Calculations on Cs3 La2 S6 Sc1 (Cm, no. 8) with DFT (r2SCAN) (remark: doubtful) yield a hole conductivity effective mass (directional harmonic mean) of 0.953 m_e.
With DFT (r2SCAN), we obtain for La13 Zn2 (P-1, no. 2) a shear elastic modulus of 14.5 GPa, a Young modulus of 36.3 GPa, a Poisson's coefficient ν of 0.25, a density ρ of 6.15 g cm⁻³, a bulk modulus of elasticity of 24.1 GPa and a universal anisotropy index A^U of 0.84.
Calculations on La1 Rh6 Sn4 (P-6m2, no. 187) with DFT (r2SCAN) yield a real part ε1 of the complex permittivity for 633 nm light of 0.00 and an ε2 at 633 nm of 21.
Calculations on Ca1 O8 V2 Zr1 (I-4m2, no. 119) with hybrid DFT (HSE06) yield a volume per atom of 13 A^3/atom.
Calculations on HfYB4 (Pmmm) with DFT (PBEsol) yield a volume per atom of 11 A^3/atom.
Calculations on Bi3InO7 (C2221) with r2SCAN + spin-orbit coupling (remark: The undoped crystal's own electrons and holes change the coefficient by 10 μV/K or more up to 10¹⁹ per cm³ at 300 K, up to 10²⁰ at 600 K and up to 10²¹ at 900 K, and the second set's often at heavier doping and lower temperature too. Those values, of which some even have their sign reversed, hang on the gap, and on giving electrons and holes the same relaxation time. r2SCAN usually makes a gap too narrow. HSE06 gives these bands a gap of 0.39 eV) yield a thermoelectric power of the undoped crystal parallel to the a axis at 300 K of -300 uV/K, a thermoelectric power of the undoped crystal parallel to the a axis at 600 K of -120 uV/K, a thermoelectric power of the undoped crystal parallel to the a axis at 900 K of -67 uV/K, a thermoelectric power of the undoped crystal parallel to the b axis at 300 K of -49 uV/K, a thermoelectric power of the undoped crystal parallel to the b axis at 600 K of -104 uV/K and a thermoelectric power of the undoped crystal parallel to the b axis at 900 K of -93 uV/K.
Calculations on F9 Ni2 Pb1 Rb3 (P-3m1, no. 164) with r2SCAN+U yield an average electron effective mass of 3.80 m_e.
With DFT (r2SCAN), we obtain for Pd2 Zr1 (I4/mmm, no. 139) a lightness (L*) of 69, a color coordinate a* of 1, a b* value of -5 and a C* (CIELAB color) of 5.
Calculations on Ge1 Sb2 Te4 (R3m, no. 160) with r2SCAN+rVV10 shifted to the HSE06 gap yield a n(0) of 6.34, an electronic contribution to the dielectric constant of 40.2, an index of refraction n for 589 nm light of 5.31, a birefringence in the long-wavelength limit of 0.693, a birefringence Δn at 589 nm of 1.630 and a lowest photon energy with direct absorption coefficient α_dir ≥ 1 μm⁻¹ of 0.46 eV. Experimentally, Ge1 Sb2 Te4 (amorphous) has a refractive index of 4.1 (film, at 650 nm).
With r2SCAN+rVV10, we obtain for CH3SiNO (Pnma, no. 62) an average electron effective mass of 1.05 m_e.
Calculations on lithium incorporated on the mercury sublattice in ordered Hg0.5Cd0.5S (Pna2_1, no. 33) with hybrid DFT (HSE06) yield an ε(+/-) − Ev of 0.29 eV and an Ec − ε(+/-) of 1.03 eV.
Calculations on Ca2 Ge7 Pt12 (P-3, no. 147) with hybrid DFT (HSE06) yield a theoretical band gap Eg of 0.0 eV.
With r2SCAN with HSE06's opening, we obtain for a-SiO2/largely crystalline HfO2 with a layer of (Ga,In)Ox, Ga:In = 50:50, at 10.9×10¹⁴ cations/cm² (remark: a learned potential made the glass; this method failed its lab check) a theoretical slab Eg of 3.867 eV.
With hybrid DFT (HSE06), we obtain for RbHg3Br7 (C2/m) a theoretical direct gap Eg^dir of 2.88 eV, a theoretical Eg^SOC of 2.70 eV and a theoretical SOC-corrected minimum direct gap of 2.85 eV.
Calculations on Br6 Cd1 Th1 (R-3, no. 148) with r2SCAN+rVV10 yield an average electron effective mass of 1.50 m_e.
Calculations on Ni2 Pt1 Zn1 (I4/mmm, no. 139) with DFT (r2SCAN) yield a magnetization M of 0.3 Bohr magnetons per atom.
Calculations on ordered Ba0.5Sr0.5CuSF (P4mm, no. 99) (+1.2% shear strain between [110] and [001]) with DFT (PBEsol) yield a lowest optical phonon frequency at Γ (imaginary shown as negative) of 66.24 cm⁻¹, a mean high-frequency relative permittivity of 5.700 and a n_avg (long-wavelength limit, mean over directions) of 2.388.
With r2SCAN+rVV10, we obtain for RhTe6Cl3 (R-3c) an elastic constant C11 of 41.6 GPa, an elastic constant C12 of 12.9 GPa, an elastic constant C13 of 14.0 GPa, an elastic constant C33 of 60.8 GPa, an elastic constant C44 of 4.8 GPa and an elastic constant C14 of 5.9 GPa.
Calculations on Ba2 O6 Sr1 W1 (R-3, no. 148) with DFT (r2SCAN) yield a mean net atomic charge of Ba from Bader analysis of 1.60 e, a mean net atomic charge of Sr from Bader analysis of 1.59 e, a mean net atomic charge of W from Bader analysis of 3.14 e and a mean net atomic charge of O from Bader analysis of -1.32 e.
With r2SCAN+U, we obtain for SrCrF5 (C2/c) a magnetization M of 0.0 Bohr magnetons per atom.
Calculations on Ir3 Ru3 V2 (P-6m2, no. 187) with mBEEF yield an average DOS within approximately ±0.4 eV of the Fermi level of 1.015 states/eV per atom.
With DFT (r2SCAN), we obtain for Cu1 Ni3 (I4/mmm, no. 139) an elastic constant C11 of 273 GPa, an elastic constant C12 of 172 GPa, an elastic constant C13 of 171 GPa, an elastic constant C33 of 270 GPa, an elastic constant C44 of 131 GPa and an elastic constant C66 of 124 GPa.
With r2SCAN+U, we obtain for Ba2 Mn1 O7 Si2 (C2/c, no. 15) a ∂Eg/∂p of 36.4 meV/GPa, a theoretical derivative of the band gap with respect to ln V of -2.77 eV, a theoretical volume deformation potential of the minimum direct band gap of -2.58 eV, a log-log slope of magnetic moment versus volume of 0.01 and a bulk modulus of elasticity of 76.1 GPa.
With DFT (r2SCAN), we obtain for Zn2CoMn9N12 (P-3m1) a maximum local magnetic moment of 3.26 μ_B, a saturation magnetization of 0.58 T, a spin polarization ratio at the Fermi energy (absolute value) of 16 % and a magnetic energy difference ΔE = E_other − EFM (lowest-energy other order) of -89 meV per magnetic atom.
Calculations on Mo1 Rb2 S4 (Pnma, no. 62) with r2SCAN+rVV10 yield a specific heat at constant volume at 298 K of 0.402 kJ/(kg K).
Calculations on an indium-on-molybdenum antisite in In1 Li1 Mo3 O8 (P3m1, no. 156) (in the growth that favours it most) with r2SCAN with HSE06 band edges (remark: further charges may be stable) yield a formation energy ΔEf with the Fermi level at the center of the bandgap of 2.44 eV.
Calculations on Mg1 Np1 S5 Sr2 (Cmc2_1, no. 36) with r2SCAN shifted to the HSE06 gap yield a theoretical blueshift of the absorption onset from the bandgap of 0.13 eV, a lowest photon energy with direct absorption coefficient α_dir ≥ 10 μm⁻¹ of 3.34 eV, an optical absorption coefficient for vertical transitions at a wavelength of 589 nm of 0.00 per μm and a theoretical maximum power conversion efficiency of a 0.5 μm thick solar cell from direct absorption of 8.9 %.
With r2SCAN+rVV10, we obtain for melt-quenched amorphous In–Ge–Se (6 at.% In, 5 at.% Ge and 89 at.% Se) (remark: a learned potential made the glass; its conductivities tend to be high) a Cahill–Pohl κ_min at 300 K of 0.25 W m⁻¹ K⁻¹, a Cahill-Pohl minimum thermal conductivity at high temperature of 0.25 W m⁻¹ K⁻¹, a speed of sound (longitudinal) of 2.12 km/s and a transverse speed of sound of 1.12 km/s.
With DFT (r2SCAN), we obtain for a chemically disordered alloy of Mo3.75Ta1.25Si3 (I4/mcm, no. 140) a volume per atom of 15 A^3/atom.
With r2SCAN+rVV10, we obtain for K4Ba3Bi7O21 (P4/mmm) a shear elastic modulus of 77 GPa and a Young modulus of 191 GPa.
With LAK, we obtain for zircon-type ZrSiO4 a polycrystalline shear modulus G of 104 GPa, a polycrystalline elastic modulus E of 270 GPa, an aggregate Poisson's ratio of 0.297, a second-order elastic constant C11 of 406 GPa, a second-order elastic constant C12 of 61.1 GPa and a second-order elastic constant C13 of 154 GPa. Experimentally, ZrSiO4 (I41/amd) has a shear modulus of 98.5 GPa (zircon, 293 K, resonant ultrasound spectroscopy), a Young's modulus of 207 GPa (zircon, ceramic, 5-15% porosity), a Poisson's ratio of 0.25 (zircon, 298 K), a C11 of 423.7 GPa (zircon, single crystal, set iii of three), a C12 of 75.3 GPa (zircon, 293 K, resonant ultrasound spectroscopy) and a C13 of 154.2 GPa (zircon, single crystal, 298 K).
Calculations on Li2SeO4·H2O (P2_1, no. 4) with DFT (r2SCAN) yield a highest polar longitudinal optical phonon frequency of 3654 cm⁻¹.